Simulation summary

Task: estimate the mBEEF result for β-CuCNS (R3m).
Answer: atomic volume 17.3 A^3/atom
Experimentally, CuCNS (Pbca) has a volume of 16.53 Å³/atom (diffraction).